formula  symmetry  case  functional  remark  result  measured
SiC: 4H-SiC with 3 C, 1 P and 1 H added, and 1 Si removed, in charge state +1, structure 65bd09  -  -  DFT-r2SCAN  -  energy relative to the starting structure 0.06 eV  -
ZrWAl6  P4/mmm  -  SevenNet-l3i5 (machine-learned potential)  -  enthalpy of formation -0.35 eV/atom  -
NiKSe2  R-3m  -  DFT-r2SCAN  -  cell volume per atom 22.3 Å^3/atom  -
Cu2RhAg  P3m1  -  DFT-PBE  -  cell volume per atom 14.1 Å^3/atom  -
B2 AgMg  Pm-3m  -  PBEsol+D3(BJ)  -  N(E) within ~0.2 eV of E_F 0.274 states/eV per atom; average electron speed at the Fermi level 12.81 10⁵ m/s  -
KAsP2O8  P-3  -  DFT-HSE06  -  theoretical electronic band gap 5.42 eV  -
CuLaCaO4  I4mm  -  DFT-r2SCAN  -  magnetic moment 0.00 Bohr magnetons per atom  -
ZnMgSe2  R-3m  strained +1.12% in shear between [11-20] and [0001]  DFT-r2SCAN  doubtful  electron effective mass m* 0.24 m_0  -
hexagonal PdTe  -  at 1 GPa  PET-OMAD-S (machine-learned potential)  -  cell volume per atom 20.9 Å^3/atom  PdTe (P63/mmc) at ambient pressure: volume 21.17 Å³/atom (diffraction)
NbTa  Pm-3m  -  PW91  -  cell volume per atom 18.3 Å^3/atom  -
PaRbSe3  R-3m  -  r²SCAN+rVV10  -  cell volume per atom 34.7 Å^3/atom  -
Cs4BiBr3  C2/m  -  r²SCAN+rVV10  -  total (electronic + ionic) dielectric constant 7.8  -
TaV4N5  C2  -  DFT-r2SCAN  -  enthalpy of formation -1.33 eV/atom  -
PbFCl-type BiOBr  -  -  r²SCAN+rVV10  -  wavenumber of the lowest optical phonon at the Γ point 62 cm^-1; ω_max(Γ) with LO–TO splitting 526 cm^-1  -
AgTlSb2Te4  C2/m  -  DFT-HSE06  -  theoretical E_g^dir 0.77 eV  -
CsCl-type RuSc  -  under biaxial strain of +1% in the (001) plane  PET-MAD-S 1.6 (machine-learned potential)  -  E_strained − E_unstrained 2.803 meV atom⁻¹; direction-averaged in-plane stress σ_ip (positive for tension) 2.624 GPa  -